Calculated properties

triclinic YInGeSiO7 [P1, #1], +2% (001) biaxial strain by GLLB-SC → calculated electronic band gap 5.65 eV
monoclinic Fe5(PO4)3(OH) [P2_1, #4] by r2SCAN+U → ρ 4.22 g/cm³, energy relative to competing phases 35 meV atom⁻¹
1T-SnS2, free-standing 2D crystal, 1L by MACE-MPA-0+D3(BJ) (machine-learned potential) → cleavage energy Ecl 0.37 J m-2
monoclinic Cd2Mn3O8 [C2/m, #12] by DFT-r2SCAN → ρ 5.90 g/cm³, energy relative to competing phases -40 meV atom⁻¹, cohesive energy of the solid 4.51 eV atom⁻¹
monoclinic Cs2SiB4O9 [C2, #5] by DFT-r2SCAN → ΔEf -2.67 eV atom⁻¹
fluorite CdF2, at 9 GPa by WC → direction-averaged hole mass mh (harmonic mean) 2.822 m_e
A15 V3Sb by rev-vdW-DF2 → cell volume per atom 14.7 Å3/atom; vs observed: volume 14.71 Å³/atom (diffraction)
Sc3IrC4 [Immm] by DFT-r2SCAN → minimum plasma energy over polarizations 1.61 eV, α_sol (flat surface) 57 %, Q_LSP (−ε′/ε″) at 633 nm 0.00, R(633 nm) 37 %, T_vis (10 nm film) 31 %
CsCl-type MgAu by DFT-r2SCAN → magnetic moment per atom 0.00 Bohr magnetons per atom
orthorhombic Y4O4S3 [Amm2, #38] by DFT-HSE06 → calculated direct gap Eg^dir 3.09 eV
tetragonal MgCdTe2 [P-4m2, #115] by DFT-PBEsol → bulk modulus B 39 GPa
hexagonal Cu2Al [P-62m, #189] by DFT-r2SCAN → ΔEf -0.17 eV atom⁻¹; vs observed: Cu2Al (phase not stated): formation enthalpy -16.5 kcal/mol (298 K)
YCuO3 [P63/mmc] by r2SCAN+rVV10 → magnetic moment per atom 0.00 Bohr magnetons per atom
Rb5Br7 [P2/m], start: HSE06 by G0W0 from HSE06 → min. Eg^dir (G0W0, HSE06 start) 5.31 eV, minimum direct gap minus fundamental gap (G0W0 on HSE06) 0.03 eV
RbFe2O2(PO4) [I-42d] by DFT-r2SCAN → ρ 2.96 g/cm³, energy relative to competing phases 76 meV atom⁻¹, cohesive energy of the solid 5.05 eV atom⁻¹
orthorhombic BaBiO2I [Cmcm, #63] by r2SCANh → calculated direct gap Eg^dir 4.26 eV, ρ 6.60 g/cm³